Computed values

Compound; Space group; Case; experimental value; Functional; Computed band gap [eV]
CaMg8Be7Te16; I-4; -; -; HSEsol; 2.83
monoclinic C13H19N3O2; P2_1, No. 4; -; -; HSE06; 4.85
monoclinic CuPS3; C2/m, No. 12; C2/m order with 57% unlike pairs; CuPS3 (P42/mnm): band gap 2.2 eV (298 K, UV-vis diffuse reflectance); HSE06; 1.58
cubic Sb3AsO6; P2_13, No. 198; -; -; HSE06; 4.95
SrMgCd5; I-4m2; -; -; r2SCAN; 0.00
triclinic Sr2Ru3O10; P-1, No. 2; -; -; r2SCAN; 0.09
SrSF6; C2; on the lattice of BaSF6; -; HSE06; 6.24
monoclinic C14H8N2; P2_1/c, No. 14; -; -; HSE06; 2.85
trigonal Zr2Sn2S5Se2Te; P3m1, No. 156; 4 + 4 superlattice; -; HSE06+D3(BJ); 0.00
orthorhombic Rb3TaO4; Pnma, No. 62; -; -; HSE06; 5.01
hexagonal ordered YTe0.25Se0.75; P6_3/mmc, No. 194; -; -; HSE06; 0.00
monoclinic Sr2CaWO6; P2_1/c, No. 14; on the r2SCAN structure; band gap 3.51 eV (double perovskite, powder, optical gap quoted from earlier work); G₀W₀@PBE; 5.05
CsScV2O7; C2; -; -; HSE06; 5.05
triclinic CsTlGeTe3; P-1, No. 2; -; -; r2SCAN+rVV10; 0.88
rhombohedral CsGeBr3; R3m; -; -; HSE06+D3; 1.40
MgLaNi2As2; P-3m1; -; -; SCAN; 0.00
Al4CO4; Cmc21; (010) surface, 8.6 Å film; -; HSE06@PBE; 2.18
monoclinic In2Ga4Te3Se3; Cm, No. 8; atomically thin sheet, 1 layer; -; HSE06+D3(BJ); 2.13
4Hc-TaSe2; -; -0.5% biaxial strain in the (0001) plane; unstrained TaSe2 (2H, P63/mmc): band gap 0 eV (a metal, no gap); HSE06+D3(BJ); 0.00
NiAsSe; P213; -; -; r2SCAN; 0.00
BiCu3S3; P212121; on the r2SCAN structure; optical gap 1.4 eV (direct forbidden Tauc fit, optical absorption); PBE0; 2.39
tetragonal Sr2CoSbO6; I4/m, No. 87; on the lattice of Sr2CoBiO6; -; LDA; 0.00
orthorhombic K2SiAs2; Ibam, No. 72; -; -; r2SCAN+rVV10; 1.30
cubic TaRuCoGa; F-43m, No. 216; +2% biaxial strain in the (111) plane, other dimensions held; -; HISS; 0.00